aluminum(100) on a gadolinium tantalate (010) substrate | r²SCAN+rVV10 | minimum atom–atom distance between film and substrate: 1.90 Å | interface dipole potential step ΔV: 0.863 eV
BaSi(PO4)2 (C2/m), Si vacancy | r²SCAN with HSE06 band edges (remark: further charges may be stable) | no. of unpaired electrons for defect charge -2: 2 | no. of unpaired electrons for defect charge -3: 1 | no. of unpaired electrons for defect charge -4: 0.00
nickel(II) oxide (NiO) (R-3m) | r²SCAN | formation enthalpy: -1.20 eV/atom; vs experimental value: formation enthalpy -1.242 eV/atom (powder, 298 K, experimental value from Kubaschewski's thermochemical tables)
nickel(100) on a Ba3GeO(010) substrate | r²SCAN+rVV10 (remark: this method failed a lab check: work of separation) | work of separation W_sep: 1.57 J/m^2
glassy hafnium lanthanum silicon oxynitride (Hf0.74La0.17Si0.09O1.166N0.5) | r²SCAN+rVV10 (remark: a learned potential made the glass) | mass density: 8.51 g/cm^3
SnZnSi4O10 (P4/ncc) | r²SCAN | mean atomic volume: 12.8 Å³/atom
UIn3Br7 (P1) | r²SCAN+U | formation energy relative to the convex hull: 70 meV/atom | ρ: 4.82 g/cm^3
Hf3GeO8 (P-43m), (100) surface, ending in 2 O over HfGe, from the bulk band edges | r²SCAN | valence band maximum below the vacuum level: 7.97 eV
body-centered cubic tungsten(110) on a beryllium sulfide (110) substrate | r²SCAN+rVV10 | minimum atom–atom distance between film and substrate: 2.41 Å | interface dipole potential step ΔV: 0.465 eV
monoclinic bismuth(III) oxide, at 15 GPa | GGA-PBEsol (remark: without LO-TO splitting) | top zone-centre optical mode: 563 cm-1
Ga2SbS4 (P4/nnc), holes | r²SCAN with spin–orbit coupling | (S²σ/τ)_max at room temperature: 9.8 ×10¹⁰ W/(m K² s) | (S²σ/τ)_max at T = 600 K: 14 ×10¹⁰ W/(m K² s) | (S²σ/τ)_max at T = 900 K: 16 ×10¹⁰ W/(m K² s)
InAgBa2Te5 (Cmc21) | r²SCAN+rVV10 | formation enthalpy: -1.04 eV/atom
TlAgTe (Pnma), Tl vacancy | r²SCAN+rVV10 with HSE06 band edges | trap level Et − Ev (0/−1): 0.01 eV | trap depth Ec − Et (0/−1): 1.08 eV
SrGe2VO6 (C2/c), start: HSE06 | spin-polarised G0W0@HSE06 (with r²SCAN+U's spin-orbit coupling added) | HSE06+G0W0 band gap with spin-orbit coupling: 2.59 eV | splitting between majority- and minority-spin CBMs (HSE06-based G0W0, SOC included): 0.00 eV | energy of the lowest unoccupied d state above the CBM (G0W0 on HSE06, with SOC): 2.68 eV
Cs2CeNp2S6 (C2/m) | r²SCAN+rVV10 | conduction-band effective mass along b: 8.0 mₑ | electron effective mass me* along the a direction: 15 mₑ
TcTlKBr6 (P-31c) | r²SCAN+rVV10 | average Bader charge of K: 0.85 e | average Bader charge of Tl: 0.73 e | average Bader charge of Tc: 1.44 e | average Bader charge of Br: -0.50 e
tetrataenite (FeNi), +0.5% biaxial strain in the (110) plane | r²SCAN | wavenumber of the lowest-lying optical phonon at the Brillouin zone centre (negative if imaginary): 208.1 cm-1
CsPb2NpCl8 (P-1) | r²SCAN+rVV10 | shortest Pb–Cl bond length: 2.70 Å | shortest Np–Cl bond length: 2.72 Å | shortest Cs–Cl bond length: 3.34 Å
largely disordered BaPt–a-ZrO2 interface, interfacial oxygen 7 nm⁻² | r²SCAN (remark: a learned potential made the glass) | work function of the metal surface exposed by separating the interface: 2.645 eV
FeLaN2 (P3121) | r²SCAN | total magnetic moment per atom: 0.00 μB/atom
YMgTiN3 (Pnma) | r²SCAN | mean atomic volume: 13.5 Å³/atom
CaAl4S7 (Pmn21), Li on Ca's site | r²SCAN with HSE06 band edges | no. of unpaired electrons for defect charge +1: 0.00 | no. of unpaired electrons for defect charge 0: 1 | no. of unpaired electrons for defect charge -1: 0.00
chlorate of potash phase II (R3m) | r²SCAN | vibrational contribution to the free energy at 50 K: 67 meV/atom | vibrational contribution to the free energy at 100 K: 63 meV/atom | vibrational contribution to the free energy at 200 K: 47 meV/atom | vibrational contribution to the free energy at 298 K: 23 meV/atom | vibrational contribution to the free energy at 600 K: -87 meV/atom | vibrational contribution to the free energy at 1000 K: -286 meV/atom
P2N6H10S (P21/c) | r²SCAN+rVV10 with HSE06 band edges | EC − EF at the n-type dopability limit: 1.84 eV
Sc3Te2S2 (C2/m), (110) surface, 10.7 Å film | r²SCAN | work function Φ: 4.28 eV
Ca2BiO6As (Cmc21) | r²SCAN | high-frequency dielectric constant ε∞: 3.54 | ionic dielectric constant ε_ion: 8.20 | optical refractive index: 1.88 | birefringence Δn: 0.133 | R (below Eg): 0.094 | electronic polarizability volume: 16.1 Å³ per formula unit
Ti5Al2C3(0001) on a t-ZrO2(001) substrate | r²SCAN+rVV10 | minimum atom–atom distance between film and substrate: 2.07 Å | interface dipole potential step ΔV: 1.03 eV
LaMg9Ag2 (I41/amd) | r²SCAN | interband imaginary permittivity ε″ at 0.5 eV: 100 | interband imaginary permittivity ε″ at 0.75 eV: 75 | interband imaginary permittivity ε″ at 1 eV: 57 | interband imaginary permittivity ε″ at 1.25 eV: 43 | interband imaginary permittivity ε″ at 1.5 eV: 37 | interband imaginary permittivity ε″ at 2 eV: 15
Ca2Pt2Sn (C2/c) | r²SCAN | D(EF) with spin-orbit interaction: 0.50 per eV per atom
Ir3La8Te4Se (R-3m) | r²SCAN+rVV10 | electric field gradient (EFG) Vzz at selenium nuclei: 0.67 ×10²¹ V/m² | ηQ(Se): 0.00
Bi5SbS4Te5 (P3m1) | rev-vdW-DF2 | formation enthalpy: -0.29 eV/atom
Zr3O (R-3c), +2% biaxial strain in the (11-20) plane | HSE | DOS within ~0.2 eV of EF: 0.274 states/eV per atom | E(ε) − E(0): 10.34 meV/atom | average in-plane stress (tensile positive): 4.361 GPa